At the DFT (r2SCAN) level, Y2Fe4Si3Ge [Amm2] (-1.2% biaxial strain in the (001) plane) shows a minimum optical phonon frequency ω_min at the Γ point (imaginary modes negative) of 112.5 cm^-1.
At the r²SCAN+D3(BJ) level, Ga6Se5S [P3m1] (under 3 GPa pressure) shows a minimum optical phonon frequency ω_min at the Γ point (imaginary modes negative) of 24.54 cm^-1.
According to hybrid DFT (HSE06), SrVAsO6 [P312] has a minimum optical phonon frequency ω_min at the Γ point (imaginary modes negative) of -78.30 cm^-1.
At the hybrid DFT (HSE06) level, iron digermanide [I4/mcm] (under 3 GPa pressure) (remark: doubtful) shows a minimum optical phonon frequency ω_min at the Γ point (imaginary modes negative) of 135.3 cm^-1.
At the r²SCAN+D3(BJ)-ATM level, CsBi2F7 [Cmmm] shows a minimum optical phonon frequency ω_min at the Γ point (imaginary modes negative) of -74.57 cm^-1, an average electronic part of the relative permittivity of 2.738 and an isotropically averaged refractive index n(λ → ∞) of 1.655.
At the EAM (force field) level, Ta2Pd [P4/nmm] (applied [001]–[100] shear of +2.25%) shows a minimum optical phonon frequency ω_min at the Γ point (imaginary modes negative) of 71.58 cm^-1.
At the rigid-ion Morse (force field) level, α-strontium metasilicate (biaxially strained by +1.6% in the (100) plane) shows a minimum optical phonon frequency ω_min at the Γ point (imaginary modes negative) of 60.79 cm^-1.
According to DFT-PBEsol, NaLuPo2 [R-3m] (+0.8% uniaxial strain parallel to [11-20]) has a minimum optical phonon frequency ω_min at the Γ point (imaginary modes negative) of 68.93 cm^-1.
According to DFT-PBEsol, Rh3Zn2Sb [P-3m1] (+2% uniaxial strain parallel to [11-20]) has a minimum optical phonon frequency ω_min at the Γ point (imaginary modes negative) of 98.48 cm^-1.
At the hybrid DFT (HSE06) level, LaRh2B2C [I4/mmm] (at the lattice parameters of LaRh2B2N) shows a minimum optical phonon frequency ω_min at the Γ point (imaginary modes negative) of 119.6 cm^-1.
According to PET-OMAD-S (machine-learned potential), Ti2TaW5 [C2/m] (biaxially strained by +3% in the (001) plane) has a minimum optical phonon frequency ω_min at the Γ point (imaginary modes negative) of 111.7 cm^-1.
At the SevenNet-l3i5 (machine-learned potential) level, SrCu [R-3m] shows a minimum optical phonon frequency ω_min at the Γ point (imaginary modes negative) of 69.76 cm^-1.
At the DFT (r2SCAN) level, Ta2Nb2Pt [Cm] (+1.2% uniaxial strain parallel to [010]) shows a minimum optical phonon frequency ω_min at the Γ point (imaginary modes negative) of 97.94 cm^-1.
At the HISS level, TiCo3B [Pm-3m] shows a minimum optical phonon frequency ω_min at the Γ point (imaginary modes negative) of 161.0 cm^-1.
According to r²SCAN+D3(BJ)-ATM, FrInSe2 [R-3m] has a minimum optical phonon frequency ω_min at the Γ point (imaginary modes negative) of 43.95 cm^-1, an average electronic part of the relative permittivity of 6.430 and an isotropically averaged refractive index n(λ → ∞) of 2.536.
At the DFT-PBEsol level, WHfSi2 [Imm2] shows a minimum optical phonon frequency ω_min at the Γ point (imaginary modes negative) of 26.10 cm^-1.
At the DFT (LDA) level, ordered K1.5Rb0.5S [P-4m2] (under 0.5 GPa pressure) shows a minimum optical phonon frequency ω_min at the Γ point (imaginary modes negative) of 76.80 cm^-1.
At the DFT-PBEsol level, ZrMnCoGe [F-43m] (biaxially strained by +1.5% in the (001) plane) shows a minimum optical phonon frequency ω_min at the Γ point (imaginary modes negative) of 184.3 cm^-1.
At the DFT-PBEsol level, Nb3CrC4 [Pm-3m] (biaxially strained by +2% in the (001) plane) shows a minimum optical phonon frequency ω_min at the Γ point (imaginary modes negative) of 152.7 cm^-1.
At the GAM level, Ba2Pb2P2O [I4/mmm] shows a minimum optical phonon frequency ω_min at the Γ point (imaginary modes negative) of -69.85 cm^-1.
According to hybrid DFT (HSE06), B3AlSb3As [Amm2] (under 1.5 GPa pressure) has a minimum optical phonon frequency ω_min at the Γ point (imaginary modes negative) of 80.21 cm^-1.
At the DFT-PBEsol level, ordered Ba0.5Sr0.5SeO3 [R-3] shows a minimum optical phonon frequency ω_min at the Γ point (imaginary modes negative) of 73.31 cm^-1, an average electronic part of the relative permittivity of 3.300, an isotropically averaged refractive index n(λ → ∞) of 1.817 and a birefringence Δn (ne − no) of -0.154.
Experiment gives unstrained CuSbS2 (Pnma) a thermal conductivity of 1.5 W/(m K) (300 K). At the DFT-PBEsol level, chalcostibite copper antimony disulfide [Pnma] (biaxially strained by -2.4% in the (100) plane) shows a minimum optical phonon frequency ω_min at the Γ point (imaginary modes negative) of 30.65 cm^-1, an average κL at 300 K of 3.964 W/(m·K) and an isotopically pure lattice thermal conductivity κ_pure at 300 K, averaged over x, y and z of 3.983 W/(m·K).
At the hybrid DFT (HSE06) level, Ti2RhPtPb2 [P-6m2] shows a minimum optical phonon frequency ω_min at the Γ point (imaginary modes negative) of 55.62 cm^-1.
At the hybrid DFT (HSE06) level, FeCuN [P4/nmm] (under 8 GPa pressure) shows a minimum optical phonon frequency ω_min at the Γ point (imaginary modes negative) of 87.09 cm^-1.
According to DFT-PBEsol, MgSnZn2O4 [Cm] has a minimum optical phonon frequency ω_min at the Γ point (imaginary modes negative) of 62.92 cm^-1.
According to PET-OMAD-S (machine-learned potential), Cu2Ga3 [P-3m1] (at the lattice parameters of Cu2Al3) has a minimum optical phonon frequency ω_min at the Γ point (imaginary modes negative) of 85.82 cm^-1.
At the SevenNet-l3i5 (machine-learned potential) level, PdAu4Sn [C2/m] shows a minimum optical phonon frequency ω_min at the Γ point (imaginary modes negative) of 39.20 cm^-1.
At the DFT-PBEsol level, ZnCu2Cl4 [I-42m] (under 16 GPa pressure) shows a minimum optical phonon frequency ω_min at the Γ point (imaginary modes negative) of 20.02 cm^-1, an average electronic part of the relative permittivity of 4.955, an isotropically averaged refractive index n(λ → ∞) of 2.226 and a birefringence Δn (ne − no) of -0.012.
At the DFT (LDA) level, RbCsS [F-43m] shows a minimum optical phonon frequency ω_min at the Γ point (imaginary modes negative) of 78.41 cm^-1.
At the DFT-PBEsol level, CsIrS2 [R3m] shows a minimum optical phonon frequency ω_min at the Γ point (imaginary modes negative) of 67.45 cm^-1, an average electronic part of the relative permittivity of 9.558, an average κL at 300 K of 12.48 W/(m·K), a lattice thermal conductivity κ⊥ (normal to c) at 300 K of 17.03 W/(m·K), a lattice thermal conductivity parallel to c (300 K) of 3.384 W/(m·K) and an isotopically pure lattice thermal conductivity κ_pure at 300 K, averaged over x, y and z of 12.63 W/(m·K).
At the DFT (r2SCAN) level, SrBaNI [P63mc] shows a minimum optical phonon frequency ω_min at the Γ point (imaginary modes negative) of 32.84 cm^-1, an average κL at 300 K of 1.801 W/(m·K), a lattice thermal conductivity κ⊥ (normal to c) at 300 K of 2.010 W/(m·K), a lattice thermal conductivity parallel to c (300 K) of 1.384 W/(m·K) and an isotopically pure lattice thermal conductivity κ_pure at 300 K, averaged over x, y and z of 1.803 W/(m·K).